Crystal, Symmetry, System, Theory, Remark, Result, experimental value
NaO (sodium peroxide), #194, "substitutional sulfur impurity at the oxygen site (S_O), 1 in 16", HSE, -, calculated largest energy gap near the Fermi level 3.416 eV; calculated energy of the lowest unoccupied state relative to the highest occupied state 3.416 eV, -
FrInO₂, #122, "neutral vacancy on the oxygen sublattice (V_O), 32-atom cell", DD-RSH-CAM, -, calculated largest energy gap near the Fermi level 3.604 eV; calculated energy of the lowest unoccupied state relative to the highest occupied state 3.604 eV, -
MoZnInF₆, #149, "neutral hydrogen at an interstitial site (Hᵢ), 27-atom cell", HSE, doubtful, calculated largest energy gap near the Fermi level 2.916 eV, -
orthorhombic perovskite yttrium scandate, -, "substitutional niobium impurity at the yttrium site (Nb_Y), 25% Nb", r2SCANh, -, calculated largest energy gap near the Fermi level 3.168 eV; calculated energy of the lowest unoccupied state relative to the highest occupied state 1.857 eV; net μ_spin per cell 2 μ_B; maximum spin magnetic moment on a single atom 1.174 μ_B, YScO3 (amorphous): band gap = 6.0 eV (film)
Cs₂PoBr₆, #225, "neutral vacancy on the bromine sublattice (V_Br), 36-atom cell", HISS, doubtful, calculated largest energy gap near the Fermi level 1.740 eV, -
melilite-type Sr₂MnGe₂O₇, -, -, DD-PBE0, -, calculated largest energy gap near the Fermi level 4.496 eV; calculated energy of the lowest unoccupied state relative to the highest occupied state 4.496 eV; maximum spin magnetic moment on a single atom 4.275 μ_B, "band gap = 3.5 eV (powder, diffuse reflectance), ordered moment = 3.99 μB (for Mn, 2.5 K, neutron powder diffraction)"
Mg6ZrO8, Fm-3m, "P substituting for O (5-fold site), 1 in 32", DD-r2SCANH, doubtful, calculated largest energy gap near the Fermi level 3.491 eV, -
LiLa2AuO2Se2, P-4m2, "neutral Au vacancy, 32-atom cell", r²SCAN, -, calculated largest energy gap near the Fermi level 1.872 eV; calculated energy of the lowest unoccupied state relative to the highest occupied state 0.000 eV, -
cinnabar-type mercury selenide, #154, "substitutional tin impurity at the selenium site (Sn_Se), 1 in 12", HSE06+D3(BJ), -, calculated largest energy gap near the Fermi level 0.650 eV; calculated energy of the lowest unoccupied state relative to the highest occupied state 0.650 eV, undoped HgSe (F-43m): band gap = 0.0 eV (zero-gap material)
CdZn₃Se₂Te₂, #38, "neutral selenium antisite on the tellurium site (Se_Te) (next to 2 Cd and 2 Zn), 32-atom cell", HSE, -, calculated largest energy gap near the Fermi level 1.641 eV; calculated energy of the lowest unoccupied state relative to the highest occupied state 1.641 eV, -
Ga3Al5As8, Pm, "neutral As vacancy (site 3 of 8), 32-atom cell", GGA-PBEsol, "doubtful: the moment doesn't fit the electron count, so bands are partly filled on this k-mesh", calculated largest energy gap near the Fermi level 0.378 eV; calculated energy of the lowest unoccupied state relative to the highest occupied state 0.000 eV, -
Ga2Al4P3Sb3, Pm, "neutral P interstitial, 48-atom cell", optB88-vdW, -, calculated largest energy gap near the Fermi level 0.233 eV; calculated energy of the lowest unoccupied state relative to the highest occupied state 0.000 eV, -
AgBC₄N₄ (silver tetracyanoborate), #215, "substitutional gold impurity at the silver site (Au_Ag), 1 in 4", GGA-PBEsol, -, calculated largest energy gap near the Fermi level 3.559 eV; calculated energy of the lowest unoccupied state relative to the highest occupied state 3.559 eV, -
YSc5Ga2N8, Cm, -, HSE, -, calculated largest energy gap near the Fermi level 1.630 eV; calculated energy of the lowest unoccupied state relative to the highest occupied state 1.630 eV, -
Li₆UO₆ (hexalithium uranate), #166, "substitutional fluorine impurity at the oxygen site (F_O), 1 in 24", DD-r2SCANH, doubtful, calculated largest energy gap near the Fermi level 4.272 eV, -
SrCaMo₂O₈, #119, -, RS-DDH, -, calculated largest energy gap near the Fermi level 6.892 eV; calculated energy of the lowest unoccupied state relative to the highest occupied state 6.892 eV, -
alpha-tungsten trioxide, #130, "substitutional palladium impurity at the tungsten site (Pd_W), 1 in 8", HSE, -, calculated largest energy gap near the Fermi level 1.058 eV; calculated energy of the lowest unoccupied state relative to the highest occupied state 0.587 eV; net μ_spin per cell 2 μ_B; maximum spin magnetic moment on a single atom 1.057 μ_B, "undoped WO3 (monoclinic, P21/c): band gap = 2.8 eV"
In₆Ga₂TeSe₇, -, sheet, BLYP, -, calculated largest energy gap near the Fermi level 1.440 eV; calculated energy of the lowest unoccupied state relative to the highest occupied state 1.440 eV, -
SrHfO3, Cmcm, "Ru substituting for Sr (4-fold site), 1 in 8", AM05, -, calculated largest energy gap near the Fermi level 1.011 eV; calculated energy of the lowest unoccupied state relative to the highest occupied state 0.218 eV, "undoped SrHfO3 (cubic perovskite, Pm-3m): band gap = 6.1 eV"
B₅N₄P, #44, -, r²SCAN, -, calculated largest energy gap near the Fermi level 0.734 eV; calculated energy of the lowest unoccupied state relative to the highest occupied state 0.734 eV, -
Na₂LaYSe₄, #10, -, HSE, -, calculated largest energy gap near the Fermi level 2.784 eV; calculated energy of the lowest unoccupied state relative to the highest occupied state 2.784 eV, -
Y₂Sc₃AlN₆, #6, "substitutional sulfur impurity at the nitrogen site (S_N) (site 1 of 6), 1 in 12", MS0, -, calculated largest energy gap near the Fermi level 0.821 eV; calculated energy of the lowest unoccupied state relative to the highest occupied state 0.000 eV, -
MnHfAs₂O₈, #119, "substitutional sulfur impurity at the oxygen site (S_O) (2-fold site), 1 in 24", HSE, not the ground state, calculated largest energy gap near the Fermi level 3.677 eV; calculated energy of the lowest unoccupied state relative to the highest occupied state 3.677 eV; net μ_spin per cell 15 μ_B; maximum spin magnetic moment on a single atom 4.510 μ_B, -
GaAl₄B₃P₈, #8, -, MS-B86bl, -, calculated largest energy gap near the Fermi level 1.075 eV; calculated energy of the lowest unoccupied state relative to the highest occupied state 1.075 eV, -
CsHPtF₆, #5, "neutral vacancy on the fluorine sublattice (V_F) (site 3 of 3), 36-atom cell", r2SCAN+rVV10, -, calculated largest energy gap near the Fermi level 2.250 eV; calculated energy of the lowest unoccupied state relative to the highest occupied state 0.475 eV, -
stannite copper cadmium germanium selenide, -, "substitutional tantalum impurity at the copper site (Ta_Cu), 1 in 8", HSE, -, calculated largest energy gap near the Fermi level 0.324 eV; calculated energy of the lowest unoccupied state relative to the highest occupied state 0.000 eV, "undoped Cu2CdGeSe4 (tetragonal stannite, I-42m): band gap = 1.2 eV (single crystal, 300 K, optical absorption)"
Pb7SSe4Te2, I4mm, "neutral Pb vacancy (site 3 of 7), 28-atom cell", GW (G0W0@r2SCAN), -, calculated largest energy gap near the Fermi level 0.820 eV; calculated energy of the lowest unoccupied state relative to the highest occupied state 0.820 eV, -
In₃GaAl₄As₈, #6, "neutral vacancy on the aluminum sublattice (V_Al) (site 1 of 4), 32-atom cell", HSE, "doubtful: the moment doesn't fit the electron count, so bands are partly filled on this k-mesh", calculated largest energy gap near the Fermi level 0.767 eV; calculated energy of the lowest unoccupied state relative to the highest occupied state 0.000 eV; net μ_spin per cell 1.5 μ_B; maximum spin magnetic moment on a single atom 0.339 μ_B, -
CsAcTe₂, #166, "substitutional antimony impurity at the tellurium site (Sb_Te), 25% Sb", HSE, "doubtful: the moment doesn't fit the electron count, so bands are partly filled on this k-mesh", calculated largest energy gap near the Fermi level 0.900 eV; calculated energy of the lowest unoccupied state relative to the highest occupied state 0.000 eV; net μ_spin per cell 0.778 μ_B; maximum spin magnetic moment on a single atom 0.553 μ_B, -
Cs₆Tl₃Ti₃Br₁₇Cl, #107, -, HSE, doubtful, calculated largest energy gap near the Fermi level 2.534 eV, -
o-hafnium oxide, #29, "substitutional bromine impurity at the oxygen site (Br_O) (3-fold site), 1 in 16", DD-r2SCANH, -, calculated largest energy gap near the Fermi level 3.871 eV; calculated energy of the lowest unoccupied state relative to the highest occupied state 1.890 eV; net μ_spin per cell 1 μ_B; maximum spin magnetic moment on a single atom 0.367 μ_B, undoped HfO2 (phase not stated): band gap = 5.65 eV (300 K)
Ga₅AlAs₅Sb, #8, "substitutional bismuth impurity at the antimony site (Bi_Sb), 1 in 4", DD-r2SCANH, -, calculated largest energy gap near the Fermi level 1.240 eV; calculated energy of the lowest unoccupied state relative to the highest occupied state 1.240 eV, -